{"compound": "Ga2Sr2Ba3", "space_group": "C2/m, No. 12", "method": "DFT-r2SCAN", "magnetic moment [Bohr magnetons per atom]": 0.00}
{"compound": "Mn2Ag2NiO6", "space_group": "R3, No. 146", "system": "at p = 4 GPa", "method": "rMS-RPBEl", "magnetic moment [Bohr magnetons per atom]": 0.18}
{"compound": "IrNi", "space_group": "Pmmn, No. 59", "method": "DFT-r2SCAN", "magnetic moment [Bohr magnetons per atom]": 0.00}
{"compound": "CuRuO4", "space_group": "P21/c", "method": "r²SCAN+U", "magnetic moment [Bohr magnetons per atom]": 0.11}
{"compound": "Bi2CoTi6", "space_group": "P-62m, No. 189", "method": "DFT-r2SCAN", "magnetic moment [Bohr magnetons per atom]": 0.00}
{"compound": "SrHgO2", "space_group": "R-3m", "method": "DFT-HSE06", "magnetic moment [Bohr magnetons per atom]": 0.00}
{"compound": "L21 AlCo2Ti", "system": "uniaxially strained by +1% along [001]", "experiment": "unstrained AlCo2Ti (Fm-3m): saturation moment per atom 0.185 μB", "method": "DFT-PBEsol", "magnetic moment [Bohr magnetons per atom]": 0.24}
{"compound": "Co3ZnCa8Si8O28", "space_group": "P-4, No. 81", "method": "r²SCAN+U", "magnetic moment [Bohr magnetons per atom]": 0.06}